With PET-OMAD-S (machine-learned potential), we obtain for SrPb3Se4 (space group Pm-3m, cubic) a mean linear thermal expansion coefficient at 300 K of 20.97 10⁻⁶/K, a mean Grüneisen parameter at 300 K of 2.093, a heat capacity at constant pressure at 300 K of 203.92 J/(mol K) and an entropy at 298.15 K of 397.84 J/(mol K).
Experiment gives PbTe (Fm-3m) a linear thermal expansion coefficient of 19.8 10⁻⁶/K (cubic, 300 K), a Grüneisen parameter of 2.03 (rocksalt, X-ray diffraction), a heat capacity of 50.5 J/(mol K) (298 K) and a standard entropy of 110 J/(mol K) (298 K). Calculations on rock-salt PbTe (space group Fm-3m) with PET-OMAD-S (machine-learned potential) yield a mean linear thermal expansion coefficient at 300 K of 24.40 10⁻⁶/K, a mean Grüneisen parameter at 300 K of 2.427, a heat capacity at constant pressure at 300 K of 52.02 J/(mol K) and an entropy at 298.15 K of 110.44 J/(mol K).
Experimentally, Ta (Im-3m) has a linear thermal expansion coefficient of 6.5 10⁻⁶/K (bcc, 293 K), a Grüneisen parameter of 1.75 (from cV/beta extrapolated to 0 K), a heat capacity of 25.3 J/(mol K) (273 to 373 K, mean over range) and a standard entropy of 41.51 J/(mol K) (bcc, 298 K). Calculations on bcc Ta with PET-OMAD-S (machine-learned potential) yield a mean linear thermal expansion coefficient at 300 K of 7.844 10⁻⁶/K, a mean Grüneisen parameter at 300 K of 1.825, a heat capacity at constant pressure at 300 K of 24.64 J/(mol K) and an entropy at 298.15 K of 43.26 J/(mol K).
In experiments on InTe (I4/mcm) at ambient pressure, the heat capacity is 50.68 J/(mol K) (298.15 K, adiabatic calorimetry) and the standard entropy is 102 J/(mol K) (298.15 K, adiabatic calorimetry). With DFT (PBEsol), we obtain for InTe (space group Fm-3m, cubic) (P = 3 GPa) a mean linear thermal expansion coefficient at 300 K of 14.24 10⁻⁶/K, a mean Grüneisen parameter at 300 K of 1.824, a heat capacity at constant pressure at 300 K of 50.76 J/(mol K) and an entropy at 298.15 K of 94.88 J/(mol K).
In the lab, Ti3Al (D0_19, P63/mmc) at ambient pressure shows a linear thermal expansion coefficient of 12 10⁻⁶/K. In the lab, Ti3Al (P63/mmc) at ambient pressure shows a linear thermal expansion coefficient of 12 10⁻⁶/K (296 to 1273 K). With DFT (PBEsol), we obtain for Ti3Al (space group P63/mmc) (at 3 GPa) (remark: doubtful: the result may have an error that comes from the set-up or the analysis) a mean linear thermal expansion coefficient at 300 K of 7.077 10⁻⁶/K, a thermal expansion coefficient across the c axis at 300 K of 7.060 10⁻⁶/K, a thermal expansion coefficient along the c axis at 300 K of 7.112 10⁻⁶/K, a mean Grüneisen parameter at 300 K of 1.200, a heat capacity at constant pressure at 300 K of 89.80 J/(mol K) and an entropy at 298.15 K of 96.88 J/(mol K).
Measurements on CdTiO3 (R-3) find a standard entropy of 104.6 J/(mol K) (hexagonal, 298 K). Measurements on CdTiO3 (phase not stated) find a heat capacity of 98.5 J/(mol K) (298 K). Calculations on ilmenite CdTiO3 (space group R-3, rhombohedral) with PET-OMAD-S (machine-learned potential) yield a mean linear thermal expansion coefficient at 300 K of 8.309 10⁻⁶/K, a mean Grüneisen parameter at 300 K of 1.411, a heat capacity at constant pressure at 300 K of 99.95 J/(mol K) and an entropy at 298.15 K of 104.90 J/(mol K).
Calculations on hexagonal Li3Sb with PET-OMAD-S (machine-learned potential) yield a mean linear thermal expansion coefficient at 300 K of 32.65 10⁻⁶/K, a thermal expansion coefficient across the c axis at 300 K of -15.04 10⁻⁶/K, a thermal expansion coefficient along the c axis at 300 K of 128 10⁻⁶/K, a mean Grüneisen parameter at 300 K of 1.468, a heat capacity at constant pressure at 300 K of 91.72 J/(mol K) and an entropy at 298.15 K of 110.00 J/(mol K).
Calculations on B2 YMg (space group Pm-3m) with PET-OMAD-S (machine-learned potential) yield a mean linear thermal expansion coefficient at 300 K of 15.68 10⁻⁶/K, a mean Grüneisen parameter at 300 K of 1.287, a heat capacity at constant pressure at 300 K of 48.46 J/(mol K) and an entropy at 298.15 K of 73.70 J/(mol K).
In the lab, Pb (Fm-3m) shows a linear thermal expansion coefficient of 29 10⁻⁶/K (typical value), a Grüneisen parameter of 2.78 (at normal volume (V/V0 = 1)), a heat capacity of 26.5 J/(mol K) (293 to 373 K) and a standard entropy of 15.51 cal/(mol K) (fcc, 298 K). With DFT (PBEsol), we obtain for face-centered cubic Pb a mean linear thermal expansion coefficient at 300 K of 23.73 10⁻⁶/K, a mean Grüneisen parameter at 300 K of 2.395, a heat capacity at constant pressure at 300 K of 26.47 J/(mol K) and an entropy at 298.15 K of 62.11 J/(mol K).
Calculations on D022 NbAl3 with PET-OMAD-S (machine-learned potential) yield a mean linear thermal expansion coefficient at 300 K of 13.73 10⁻⁶/K, a mean Grüneisen parameter at 300 K of 2.013, a heat capacity at constant pressure at 300 K of 90.48 J/(mol K) and an entropy at 298.15 K of 94.28 J/(mol K).
Experimentally, SrO (B1, Fm-3m) at ambient pressure has a heat capacity of 45.4 J/(mol K) (298 K). Experimentally, SrO (Fm-3m) at ambient pressure has a standard entropy of 54.4 J/(mol K) (298 K). Experimentally, SrO (NaCl type, Fm-3m) has a linear thermal expansion coefficient of 13.7 10⁻⁶/K (mean coefficient on heating, labelled alpha-1000). Experimentally, SrO (rock salt, Fm-3m) at ambient pressure has a Grüneisen parameter of 1.733 (296 K, thermodynamic, from expansion, bulk modulus and heat capacity). Calculations on NaCl-type SrO (P = 6 GPa) with DFT (PBEsol) yield a mean linear thermal expansion coefficient at 300 K of 8.982 10⁻⁶/K, a mean Grüneisen parameter at 300 K of 1.419, a heat capacity at constant pressure at 300 K of 44.60 J/(mol K) and an entropy at 298.15 K of 51.04 J/(mol K).
Calculations on Mg8SiGe3 (space group Pm-3m, cubic) with DFT (PBEsol) yield a mean linear thermal expansion coefficient at 300 K of 15.09 10⁻⁶/K, a mean Grüneisen parameter at 300 K of 1.363, a heat capacity at constant pressure at 300 K of 280.8 J/(mol K) and an entropy at 298.15 K of 345.0 J/(mol K).
In the lab, KCl (Fm-3m) shows a linear thermal expansion coefficient of 36.5 10⁻⁶/K (300 K), a Grüneisen parameter of 1.6 (298 K, thermal expansion), a heat capacity of 51.3 J/(mol K) (298 K) and a standard entropy of 82.68 J/(mol K) (298 K). Calculations on KCl with DFT (PBEsol) yield a mean linear thermal expansion coefficient at 300 K of 37.37 10⁻⁶/K, a mean Grüneisen parameter at 300 K of 1.582, a heat capacity at constant pressure at 300 K of 51.14 J/(mol K) and an entropy at 298.15 K of 82.82 J/(mol K).
With DFT (PBEsol), we obtain for TaMo3 (space group Fm-3m, cubic) a mean linear thermal expansion coefficient at 300 K of 4.928 10⁻⁶/K, a mean Grüneisen parameter at 300 K of 1.587, a heat capacity at constant pressure at 300 K of 94.84 J/(mol K) and an entropy at 298.15 K of 117.48 J/(mol K).
With PET-OMAD-S (machine-learned potential), we obtain for ScAl2In (space group P4/mmm, tetragonal) a mean linear thermal expansion coefficient at 300 K of 17.15 10⁻⁶/K, a mean Grüneisen parameter at 300 K of 1.910, a heat capacity at constant pressure at 300 K of 95.24 J/(mol K) and an entropy at 298.15 K of 119.32 J/(mol K).
In experiments on Sn (Fd-3m), the linear thermal expansion coefficient is 5.3 10⁻⁶/K (α), the heat capacity is 6.16 cal/(mol K) (α (grey tin)) and the standard entropy is 44.14 J/(mol K) (grey, 298 K). In experiments on Sn (I41/amd), the Grüneisen parameter is 2.14 (298 K, from measured expansion, compressibility, heat capacity). Calculations on alpha-Sn (space group Fd-3m, cubic) with DFT (PBEsol) yield a mean linear thermal expansion coefficient at 300 K of 5.618 10⁻⁶/K, a mean Grüneisen parameter at 300 K of 0.606, a heat capacity at constant pressure at 300 K of 24.27 J/(mol K) and an entropy at 298.15 K of 44.04 J/(mol K).